We ran r2SCAN on Rh2Ni3Co3 in No. 59 and found that its theoretical band gap is 0.00 eV.
We ran HSE06 on VCrNaSe4 in No. 6 and found that its theoretical band gap is 0.57 eV.
When CaFeIn5 in P4/mmm is calculated with r2SCAN, the theoretical band gap is 0.00 eV.
When SrTlF3 in No. 161 is calculated with r2SCAN, the theoretical band gap is 4.79 eV.
We ran HSE06 on CdSn4Se2Te3 in No. 160 (cell parameters taken from Pb4CdSe2Te3) and found that its theoretical band gap is 0.70 eV.
When ordered Ge1.5Si1.5N4 in No. 146 (uniaxially strained by +3% along [0001], zero transverse strain) is calculated with HSE06, the theoretical band gap is 4.32 eV.
We ran vdW-DF on nickel orthosilicate spinel and found that its theoretical band gap is 1.03 eV.
When Sn3TiNd4O14 in No. 166 is calculated with an optimally tuned hybrid (remark: 4f levels left out), the theoretical band gap is 5.04 eV.
We ran B3LYP on orthorhombic perovskite neodymium scandate (remark: 4f levels left out) and found that its theoretical band gap is 6.37 eV. As measured, NdScO3 (Pnma) has a band gap of 5.52 eV (film, ellipsometry).
We ran BLYP on TeS in No. 1 (under 0.5 GPa pressure) and found that its theoretical band gap is 0.62 eV.
We ran HSE06 on CsPo2O6 in No. 227 and found that its theoretical band gap is 0.00 eV.
We ran HSE06 on YGd3O6 in No. 148 and found that its theoretical band gap is 5.52 eV.
When OsSr2TlO6 in No. 1 is calculated with HSE06, the theoretical band gap is 0.93 eV.
When CoCuAl in I4mm is calculated with BEEF-vdW, the theoretical band gap is 0.00 eV.
We ran r2SCAN on Y3AlN2 in P63/mmc and found that its theoretical band gap is 0.00 eV.
When Nb2S9 in No. 2 is calculated with HSE06, the theoretical band gap is 2.04 eV.
We ran HSE06 on lead hydroxide in No. 8 and found that its theoretical band gap is 3.36 eV.
When Cu4TiMg in No. 65 (cell parameters taken from MgTiAu4) is calculated with HSE06, the theoretical band gap is 0.00 eV.
When NiCoLa2C in No. 123 is calculated with r2SCAN, the theoretical band gap is 0.00 eV.
We ran r2SCAN+U on CsRbNpO4 in I4mm and found that its theoretical band gap is 2.14 eV.
When NASICON CuTi2P3O12 is calculated with HSE06, the theoretical band gap is 2.13 eV.
When GaBa2SbO6 in No. 225 is calculated with HISS+SOC, the theoretical band gap is 3.56 eV.
When bismuth scandate in No. 15 is calculated with HSE06, the theoretical band gap is 4.00 eV.
We ran HSE06 on Zn2CdMg3O6 in No. 156 and found that its theoretical band gap is 1.96 eV.